First-principles data

Task: estimate the r²SCAN result for triclinic RuLaSiO5 (#2).
Answer: net spin moment 0.00 μ_B/atom

Task: estimate the r²SCAN+rVV10 result for orthorhombic MnCeKTe3 (#63).
Answer: net spin moment 0.00 μ_B/atom

Q: What does r²SCAN give for orthorhombic Cu5Ni5Y2 (#47)?
A: The net spin moment is 0.00 μ_B/atom.

Q: What does PBEsol+SOC give for CdHgMn2Te4 (P3m1) (remark: not the ground state)?
A: The net spin moment is 1.25 μ_B/atom.

Task: estimate the r²SCAN+U+rVV10 result for monoclinic InCoTlCl6 (#5).
Answer: net spin moment 0.00 μ_B/atom

Q: What does MS-B86bl give for tetragonal GaNiFeNb (#119)?
A: The net spin moment is 0.50 μ_B/atom.

Q: What does r²SCAN give for Co2FeSe4 (C2/m)?
A: The net spin moment is 0.00 μ_B/atom.

Q: What does r²SCAN give for rhombohedral BiFeTiNaO6 (#146)?
A: The net spin moment is 0.40 μ_B/atom.

Task: estimate the r²SCAN+U result for monoclinic chromium orthoniobate (#12).
Answer: net spin moment 0.00 μ_B/atom

Q: What does r²SCAN+U give for monoclinic VAl3O6 (#11)?
A: The net spin moment is 0.00 μ_B/atom.

Measurements on CuEuSb (P63/mmc) find a saturation moment per atom of 2.167 μB (hexagonal ABC-type layered, single crystal, 2 K, magnetisation).
Q: What does r²SCAN give for hexagonal CuEuSb (#194)?
A: The net spin moment is 2.34 μ_B/atom.

Task: estimate the HSE06+D3 result for AgAuGa2Te4 (I-4).
Answer: net spin moment 0.00 μ_B/atom